Computed values

Crystal  Space group  Case  Theory  Remark  Result  experiment
YOF  -  neutral F vacancy, rhombohedral, charge 0, unpaired electrons: 1  hybrid DFT (HSE06)  not checked against measurements  energy of formation taking half the total energy of an isolated F2 molecule as the reference 6.57 eV  -
Rh4AgZnGa2  P4/mmm, #123  -  DFT (r2SCAN)  -  N(EF) 0.51 per eV per atom  -
CsCu3TiSe4  P2_1/m, #11  -  r2SCAN+rVV10  -  E_hull 0.0 meV per atom; cohesive energy 4.08 eV atom⁻¹; mass density 5.29 g cm⁻³  -
SrCoIrAs2  I-4m2  -  DFT (r2SCAN)  -  electric field gradient (EFG) Vzz at strontium nuclei -2.43 ×10²¹ V/m²; asymmetry parameter η of the Sr EFG tensor 0.03; size of the Sr NMR quadrupolar coupling CQ 17.9 MHz; highest nuclear quadrupole resonance frequency of strontium 2.99 MHz; asymmetry parameter η of the Co EFG tensor 0.02  -
BiCrF6  R-3, #148  -  PET-OMat-S (machine-learned potential)  doubtful: it relaxed to a cell whose proportions differ from the given one's by over 8%  V/N 17.0 Å^3/atom  -
GdAl2  Fd-3m, #227  -  vdW-DF-cx  -  isotropic shear modulus 63.5 GPa; isotropic modulus of elasticity E 150 GPa; orientation-averaged Poisson's ratio 0.185; C11 170 GPa; C12 34.1 GPa; C13 34.1 GPa  C11 = 169.3 GPa (4 K, measured elastic constants), C12 = 34.92 GPa (4 K, measured elastic constants)
AuCrSe2  R-3m, #166  -  DFT (r2SCAN)  -  magnitude of the spin contribution to the chromium magnetic moment in the presence of SOC 2.89 μ_B  -
Ba4CrTa3O12  Im-3m, #229  -  hybrid DFT (HSE06)  -  largest absolute integrated magnetization in any Cr atomic sphere 2.38 μ_B; largest absolute integrated magnetization in any Ta atomic sphere 0.24 μ_B  -
Ga7P2Sb5  Cm  neutral Ga vacancy (site 7 of 7), 42-atom cell  TM  -  calculated HOMO-LUMO gap 0.000 eV  -
clinopyroxene CaZnGe2O6  -  O-site N (NO), site 8f at 0.14 0.03 0.02  r2SCAN with HSE06 band edges  -  no. of unpaired electrons for defect charge +3 0.00; no. of unpaired electrons for defect charge +2 1; no. of unpaired electrons for defect charge +1 0.00; no. of unpaired electrons for defect charge 0 1; no. of unpaired electrons for defect charge -1 0.00  -
CsLuSe2  R-3m, #166  -  hybrid DFT (HSE06)  -  calculated smallest direct gap 3.28 eV; calculated band gap including spin-orbit coupling 2.39 eV; calculated direct band gap with SOC 3.10 eV  -
Ca2Cu2ThS5  C2/m, #12  -  DFT (r2SCAN)  -  electron effective mass m* 0.74 m_e  -